* KCaYBr6 [P-31c, no. 163]: r2SCAN+rVV10 average volume per atom 35.3 Å^3/atom
* CaAgAsO4 [Cmcm, no. 63]: optB88-vdW average volume per atom 14.3 Å^3/atom
* NpPuO6 [P-1]: r2SCAN+rVV10 average volume per atom 12.9 Å^3/atom
* Mg2CoSi2 [C2/m, no. 12]: r²SCAN average volume per atom 15.5 Å^3/atom
* IrSi2 [Cmce, no. 64]: PET-OMat-S (machine-learned potential) average volume per atom 15.0 Å^3/atom
* Y2Zn7Al [P-4m2]: r²SCAN average volume per atom 17.8 Å^3/atom
* ordered W0.5Mo0.5 [Cmm2, no. 35], (001) plane strained biaxially by +1%: r²SCAN average volume per atom 16.0 Å^3/atom
* YSc3Pd8Cu4 [Immm, no. 71], uniaxial strain ε = -1.5% along [001]: PBEsol average volume per atom 15.2 Å^3/atom
* LiCa2Al [Fm-3m, no. 225]: r²SCAN average volume per atom 27.6 Å^3/atom
* Sc2CoCu [P4/mmm, no. 123]: r²SCAN average volume per atom 16.3 Å^3/atom
* Zn23TiSe24 [P3m1, no. 156]: r2SCAN+rVV10 average volume per atom 22.6 Å^3/atom
* NaTlTe2 [P-6m2, no. 187]: SCAN average volume per atom 35.4 Å^3/atom
* Na3PrHo2Se6 [C2/m, no. 12]: r2SCAN+rVV10 average volume per atom 25.6 Å^3/atom
* CaMg2P2 [P-3m1, no. 164]: r2SCAN+rVV10 average volume per atom 21.3 Å^3/atom
* NaFeO6Cl [P312, no. 149]: HSE06 average volume per atom 10.8 Å^3/atom
* WSiO5 [Pnma, no. 62]: r²SCAN average volume per atom 14.3 Å^3/atom
* KBe2BO3F2 [R32, no. 155], (10-10) plane strained biaxially by -2.25%: rMS-RPBEl average volume per atom 12.6 Å^3/atom [measured: unstrained KBe2BO3F2 (R32): volume 11.78 Å³/atom (diffraction)]
* AuAlSe2 [R-3m, no. 166]: PBEsol average volume per atom 22.6 Å^3/atom
* FrRbS [Pnma, no. 62]: rev-vdW-DF2 average volume per atom 37.7 Å^3/atom
* CaMn2F6 [Immm]: r2SCAN+U average volume per atom 12.2 Å^3/atom
* Ca2As2O7 [P-1]: r²SCAN average volume per atom 13.0 Å^3/atom
* LaZnCu4 [F-43m]: PBEsol average volume per atom 15.2 Å^3/atom
* CrTaO4 [P2/m]: r2SCAN+U average volume per atom 11.6 Å^3/atom
* As2S2Se [R-3m]: rVV10 average volume per atom 22.3 Å^3/atom